Simulation summary

compound, space group, system, method, remark, average volume per atom [Å³/atom], observed
cadmium(II) telluride (CdTe), "R3m, No. 160", -, HSE06+D3, -, 33, CdTe (F-43m): volume = 34.01 Å³/atom (diffraction)
BaPr2Sc2O7, "P42/mnm, No. 136", -, r2SCAN, -, 14, -
CsKUCl6, P-31c, -, r2SCAN+U, -, 40, -
Sc2RuAl, "Fm-3m, No. 225", -, r2SCAN, -, 18, -
NaSn2Sb2, "R-3m, No. 166", -, r2SCAN+rVV10, -, 30, -
stannous selenide (SnSe), "I4/m, No. 87", -, PBEsol, -, 32, SnSe (Fm-3m): volume = 27.27 Å³/atom (diffraction)
RhCu2Sn, "C2/m, No. 12", -, HSE06, -, 14, -
Ni5Pt6As, "Immm, No. 71", -, r2SCAN, -, 14, -
CdInAlS4, "I-4, No. 82", -, r2SCAN+rVV10, -, 24, -
WAl5, "R32, No. 155", -, EAM (force field), doubtful: it relaxed to a cell whose proportions differ from the given one's by over 8%, 17, -
Tl3TcBr7, "Cm, No. 8", -, r2SCAN+rVV10, -, 33, -
Tb4Ni10Ga21, "C2/m, No. 12", -, r2SCAN, -, 15, -
Sr6YCr(BO3)6, R-3, -, r2SCAN+U, -, 12, -
Ag3Cu2Al2, "R3m, No. 160", -, PBEsol, -, 15, -
calcium difluoride (CaF2), "Fm-3m, No. 225", -, r2SCAN, -, 13, volume = 13.59 Å³/atom (diffraction)
Hf6PtSb2, "P-62m, No. 189", -, r2SCAN, -, 21, -
ZrTiPt2Si2, P-4m2, -4.5% biaxial strain in the (001) plane, PET-OMAD-S (machine-learned potential), -, 17, -
Mg2AlTi9N12, "P2/m, No. 10", -, r2SCAN, -, 9, -
elemental chromium (Cr), "Im-3m, No. 229", -, RPBE, -, 12, volume = 11.99 Å³/atom (diffraction)
SnPbO2, "Pbcm, No. 57", "SL with (m, n) = (2, 2)", LDA, -, 18, -
Tl2CuF4, I4/mmm, -, r2SCAN, -, 17, -
In2SbP, "I-42d, No. 122", -, r2SCAN+rVV10, -, 30, -
V5Al, "Cmmm, No. 65", -, PBEsol, -, 13, -
CaIn3Ga, "C2/m, No. 12", -, r2SCAN, -, 25, -
Mg2Pt3O8, R-3m, -, r2SCAN, -, 12, -
Sr2Si3O8, "C2/m, No. 12", -, PBEsol, -, 11, -
Sc2SiSe, "R-3m, No. 166", -, r2SCAN+D3(BJ)-ATM, -, 20, -
AuV2S4, Imm2, -, r2SCAN, -, 19, -
CsTlPdSe2, "Imm2, No. 44", -, PBEsol, -, 29, -
ScTaCo4Al2, P4/mmm, -, r2SCAN, -, 13, -
Cu64Be, "Fm-3m, No. 225", without spin polarization, r2SCAN, -, 11, -
Sc2Zr2CoNiZn2, "I4mm, No. 107", -, r2SCAN, -, 17, -